Computed values

r2SCAN meta-GGA run on tetragonal CuInAl (space group P4/nmm) finished: product of resistivity and electron mean free path along the least favourable axis = 12.2 ×10⁻¹⁶ Ω m²
HSE12s run on ZrTa2AlC2 (space group P63/mmc), Nb substituting for Zr, 1 in 8 finished: N(E) within ~0.4 eV of E_F = 0.249 states/eV per atom
r2SCAN meta-GGA run on tetragonal Zr4IrSi (space group P4/mcc) finished: interband imaginary permittivity ε″ at 3 eV = 16, interband imaginary permittivity ε″ at 5 eV = 10
r²SCAN+rVV10 run on amorphous 50Ta2O5·35Nb2O5·15La2O3 (remark: a learned potential made the glass) finished: c_v (harmonic, 500 K) = 0.407 J/(g K), c_v (harmonic, 600 K) = 0.421 J/(g K)
r2SCAN meta-GGA run on monoclinic CoVWN4 (space group P2/m) finished: net spin moment = 0.00 μB per atom
r2SCAN meta-GGA run on VCuZn3 (space group C2/m) finished: unsigned quadrupole coupling constant (QCC) of Cu = 5.53 MHz, position of the highest-frequency peak in the copper NQR spectrum = 2.96 MHz
RPA@r²SCAN run on rhombohedral KCl3 (potassium trichloride) (space group R-3m) (remark: doubtful: it includes the strain energy of another functional's geometry) finished: E_form = -1.07 eV per atom
MEAM (force field) run on L12 TiCo3 (space group Pm-3m) finished: V/N = 11.7 Å3/atom; vs experimental value: volume 11.38 Å³/atom (diffraction)
r2SCAN meta-GGA run on amorphous TiO2, interstitial Ca, mean over sites (remark: the same calculation in HSE06 failed its lab check; a learned potential made the glass) finished: (+/2+) defect level above the top of the valence band = 2.77 eV, (0/+) defect level above the top of the valence band = 2.94 eV
r²SCAN+rVV10 run on monoclinic AuTa2S6 (space group C2/m) finished: E_form = -0.84 eV per atom
r²SCAN with HSE06 band edges run on monoclinic Li3NbO4 (trilithium niobate) (space group P2/c), chlorine-on-oxygen substitution (ClO), 4g site at (0.26, 0.14, 0.02) (remark: further charges may be stable) finished: ZPL position for hole capture by a center of charge 0 = 4.04 eV, d_FC (hole capture, initial charge state 0) = 1.21 eV, mean energy of the phonons coupled to hole capture by a centre of charge 0 = 66 meV, lower bound on the electron–phonon coupling strength (Huang–Rhys S) for hole capture at defect charge 0 = 18.2, classical hole capture barrier (q = 0) = 1.67 eV, peak emission energy E_em for hole capture at charge 0 (if radiative) = 2.84 eV
r²SCAN+rVV10 with HSE06 band edges run on monoclinic C6H3Cl2OTl (space group P21/c), missing thallium atom (VTl), equilibrated with the crystal's decomposition phases (remark: further charges may be stable) finished: E_form (E_F at midgap) = -0.66 eV
GGA-PBEsol run on trigonal Ba3TaTi2O9 (space group P-3m1) finished: V/N = 12.9 Å3/atom
GGA-PBEsol run on cubic IrZn6 (space group Fm-3m) finished: softest optical mode frequency at q = 0 (negative if unstable) = 60.76 1/cm, electron-phonon coupling strength λ = 0.524, electronic mean free path at room temperature = 5.424 nm
HSE06 hybrid DFT run on Cs2PtH2 (space group I4/mmm) finished: a-axis lattice constant = 4.504 Å, c-axis length = 13.37 Å, density = 5.667 g/cm3, average nearest-neighbor distance ⟨d_NN⟩ = 2.277 Å, average distance between Pt and its 2 nearest neighbours = 1.669 Å
GGA-PBEsol run on monoclinic ordered Hf0.75Ti0.25P (space group P2/c) finished: N(E) within ~0.4 eV of E_F = 0.487 states/eV per atom, ΔE relative to P-6m2 = 79.91 meV per atom
HSE06 hybrid DFT run on MoAs2 (space group C2/m), +1.6% biaxial strain in the (001) plane finished: V/N = 16.9 Å3/atom; vs experimental value: unstrained MoAs2 (C2): volume 16.77 Å³/atom (diffraction)
r2SCAN meta-GGA run on triclinic Ta3Nb2Au2 (space group P-1) finished: 400–700 nm absorption cross section per volume of a sphere in water in the small-particle limit = 13 μm²/μm³, 700–1350 nm absorption cross section per volume of a sphere in water in the small-particle limit = 3.4 μm²/μm³
r2SCAN meta-GGA run on La(BH4)3 (space group Fm-3c) finished: m_e* = 30.00 m_0
HSE12s run on yttrium hypocarbide electride (space group R-3m), ε_biax = +1.6% in the (0001) plane finished: N(E) within ~0.2 eV of E_F = 0.613 states/eV per atom, mean carrier speed at the Fermi energy = 2.053 10⁵ m/s, elastic strain energy = 7.247 meV per atom, ⟨σ_∥⟩ (tension positive) = 3.113 GPa
r2SCAN meta-GGA run on Mg3PtAu2 (space group P4/mmm) finished: bulk modulus B = 103 GPa
MACE-MPA-0 (machine-learned potential) run on Pd7In (space group I4/mmm) finished: bulk modulus B = 140 GPa
r2SCAN meta-GGA run on orthorhombic AgZn6In (space group Pmm2) finished: reflectance (λ = 450 nm) = 85 %, reflectance (λ = 550 nm) = 84 %, reflectance (λ = 633 nm) = 82 %, reflectance (λ = 650 nm) = 82 %
r2SCAN meta-GGA run on tetragonal MgFePt6 (space group P4/mmm) finished: bulk modulus B = 225 GPa
revPBE+D3 run on tetragonal Bi2O2Se (bismuth oxyselenide) (space group I4/mmm) finished: E_form = -1.02 eV per atom; vs experimental value: formation enthalpy -438 kJ/mol (at 298 K, from decomposition pressures)
r²SCAN with HSE06 band edges run on PdCoO2 on GaAs(110) (remark: this method failed a lab check: a barrier's change between two contacts on one III–V crystal; this method failed a lab check: a barrier's change between two nitrides or other such compounds on Si or Ge) finished: barrier height Φ_Bn = 0.25 eV, barrier height Φ_Bp = 0.98 eV
r²SCAN + SOC run on cubic Zn3BeTe4 (space group P-43m), free carriers (electrons) finished: maximum power factor per unit relaxation time (PF/τ) for Seebeck magnitudes ≥ 100 μV/K at room temperature = 14 ×10¹⁰ W/(m K² s), maximum power factor per unit relaxation time (PF/τ) for Seebeck magnitudes ≥ 100 μV/K at 600 K = 53 ×10¹⁰ W/(m K² s)
r2SCAN meta-GGA run on ferroelectric orthorhombic hafnium(IV) oxide finished: static dielectric constant κ = 21.7; vs experimental value: HfO2 (orthorhombic ferroelectric, Pca21): static permittivity 30 (approximate value, polycrystalline film)
r2SCAN meta-GGA run on Co2B (space group I4/mcm) finished: density of electronic states at ε_F = 0.41 per eV per atom
r2SCAN meta-GGA run on LiInS2 (space group Pna21) finished: rms displacement of Li along one axis at 0 K = 9.2 pm, rms displacement of Li along one axis at room temperature = 14.4 pm, rms displacement of S along one axis at 0 K = 5.5 pm, rms displacement of S along one axis at room temperature = 11.3 pm, rms displacement of In along one axis at 0 K = 4.2 pm, rms displacement of In along one axis at room temperature = 11.2 pm
HSE06 + SOC run on La2WN4 (space group Fddd), electrons finished: (S²σ/τ)_max at room temperature = 2.9 ×10¹⁰ W/(m K² s), (S²σ/τ)_max at T = 600 K = 8.0 ×10¹⁰ W/(m K² s), (S²σ/τ)_max at T = 900 K = 14 ×10¹⁰ W/(m K² s)
r²SCAN+rVV10 run on tetragonal InSn3As (space group P-42m) finished: calculated band gap = 0.00 eV